Within DFT (r2SCAN), RuIr2Ag (space group P3m1) is found to have a formation enthalpy of 0.24 eV per atom.
Within r²SCAN+rVV10, InAlSe<sub>3</sub> (space group Cmc2<sub>1</sub>) is found to have a formation enthalpy of -0.84 eV per atom.
Na<sub>2</sub>ZnHf<sub>2</sub>Se<sub>6</sub> (space group C2/m) was studied in r²SCAN+rVV10, where its formation enthalpy equals -1.34 eV per atom.
Within r²SCAN+rVV10, Pd4Ag7Au (space group P1) is found to have a formation enthalpy of -0.09 eV per atom.
Sr<sub>2</sub>Ta<sub>2</sub>O<sub>7</sub> (space group Cmc2<sub>1</sub>) was studied in r²SCAN+rVV10, where its formation enthalpy equals -3.38 eV per atom.
Within DFT (r2SCAN), Rb<sub>2</sub>NaTlF<sub>6</sub> (space group Fm-3m) is found to have a formation enthalpy of -2.67 eV per atom.
Within r²SCAN+rVV10, Ge<sub>2</sub>Se<sub>5</sub> (space group C2) is found to have a formation enthalpy of -0.24 eV per atom.
Within DFT (r2SCAN), Fe<sub>2</sub>TiSi (space group Fm-3m) is found to have a formation enthalpy of -0.53 eV per atom.
Within DFT (PBEsol), BaPdAlGa (space group R3m) is found to have a formation enthalpy of -0.54 eV per atom.
C15 LuIr<sub>2</sub> was studied in rVV10, where its formation enthalpy equals -0.79 eV per atom.
Within r²SCAN+rVV10, Hf<sub>3</sub>SnO<sub>8</sub> (space group P2) is found to have a formation enthalpy of -3.35 eV per atom.
HfNiGe (space group P-6m2) was studied in DFT (r2SCAN), where its formation enthalpy equals -0.69 eV per atom.
Within DFT (r2SCAN), Gd<sub>4</sub>Ni<sub>11</sub>In<sub>20</sub> (space group C2/m) is found to have a formation enthalpy of -0.35 eV per atom.
PtTa<sub>2</sub>Te<sub>6</sub> (space group C2/m) was studied in MS-B86bl (remark: doubtful: it includes the strain energy of another functional's geometry), where its formation enthalpy equals -0.36 eV per atom.
Within DFT (r2SCAN), Mg<sub>2</sub>CuZn (space group P4/mmm) is found to have a formation enthalpy of -0.07 eV per atom.
La<sub>12</sub>Ni<sub>6</sub>Al (space group Im-3) was studied in DFT (r2SCAN), where its formation enthalpy equals -0.25 eV per atom.
B2 YMg was studied in DFT (r2SCAN), where its formation enthalpy equals -0.11 eV per atom. When it is measured, the formation enthalpy is -25.3 kJ/mol, or -0.131 eV per atom (by calorimetry).
Within DFT (r2SCAN), Ta<sub>3</sub>CuAl<sub>2</sub> (space group P2/m) is found to have a formation enthalpy of -0.15 eV per atom.
Within mBEEF, TiTcNiAl (space group F-43m) (remark: doubtful: it includes the strain energy of another functional's geometry) is found to have a formation enthalpy of -0.66 eV per atom.
Cs<sub>3</sub>Al<sub>2</sub>GaBi<sub>3</sub>H<sub>3</sub> (space group R3) was studied in hybrid DFT (HSE06), where its formation enthalpy equals -0.33 eV per atom.
ordered K<sub>0.5</sub>Na<sub>0.5</sub>LaSn<sub>2</sub>O<sub>6</sub> (space group I4/mmm) was studied in MACE-MPA-0 (machine-learned potential), where its formation enthalpy equals -2.25 eV per atom.
Sr<sub>3</sub>Sc<sub>2</sub>Cu<sub>2</sub>O<sub>5</sub>Te<sub>2</sub> (space group I4/mmm) was studied in DFT (PBEsol), where its formation enthalpy equals -2.37 eV per atom.
Within r²SCAN+U, Mn13Fe3O32 (space group C2/m) is found to have a formation enthalpy of -1.64 eV per atom.
Pa<sub>4</sub>PuO<sub>10</sub> (space group R-3m) was studied in DFT (r2SCAN), where its formation enthalpy equals -3.85 eV per atom.